Calculated properties

- V3PbC in Cmcm, orthorhombic: PET-OMAD-S (machine-learned potential) formation energy -0.2 eV/atom
- CuIrI6 in C2/m, monoclinic: optPBE-vdW (remark: doubtful: it includes the strain energy of another functional's geometry) formation energy -0.4 eV/atom
- Sc3PaS6 in P21/m: r2SCAN formation energy -2.1 eV/atom
- Pb3Sn3S4Se2 in P3m1: r2SCAN formation energy -0.5 eV/atom
- NbNi2B2 in I4/mmm, tetragonal: r2SCAN formation energy -0.6 eV/atom
- Hg5Se4Te in P3m1: r2SCAN (remark: doubtful: it includes the strain energy of another functional's geometry) formation energy -0.2 eV/atom
- VTaNbC3 in P4mm, tetragonal: PET-OMat-S (machine-learned potential) formation energy -0.5 eV/atom
- CeSn3 in Pm-3m: BEEF-vdW formation energy -0.5 eV/atom; vs lab value: formation enthalpy = -234.4 kJ/mol (powder, direct calorimetry)
- Ba3As2P in P-62m, hexagonal: vdW-DF3-opt1 formation energy -1.1 eV/atom
- Zr2Pt2Zn3 in C2/m, monoclinic: r2SCAN formation energy -0.8 eV/atom
- Ba2MgZn3Si4 in P-4m2, tetragonal: r2SCAN formation energy -0.3 eV/atom
- TiNiGe in P-62m, hexagonal: r2SCAN formation energy -0.7 eV/atom
- CrNbCN in P4/mmm, tetragonal: AM05 (remark: doubtful: it includes the strain energy of another functional's geometry) formation energy -0.5 eV/atom
- Sr3HfO5 in P2/c, monoclinic: r2SCAN formation energy -3.3 eV/atom
- MnInCd in Pmmm, orthorhombic: HSE06 formation energy 0.0 eV/atom
- K8Tl3Ta2O6F9 in I4/mmm: r2SCAN formation energy -2.7 eV/atom
- MgTi2Cu3 in P4/mmm, tetragonal: PBEsol formation energy -0.1 eV/atom
- Mg3Rh4Si in I4/mmm: r2SCAN formation energy -0.7 eV/atom
- double perovskite Ba2YSbO6 in Fm-3m: HSE06 formation energy -2.8 eV/atom
- SrMg2O3 in Immm, orthorhombic: r2SCAN formation energy -2.9 eV/atom
- MnP-type ZrTe in Pnma: PET-OMAD-S (machine-learned potential) formation energy -0.9 eV/atom
- C8H18Cl4N2O4Pt in P21/c, monoclinic: r2SCAN+rVV10 formation energy -0.5 eV/atom
- MgGeP2 in P-4m2, tetragonal: r2SCAN formation energy -0.3 eV/atom
- LaZn2Al3 in P6/mmm, hexagonal: r2SCAN formation energy -0.4 eV/atom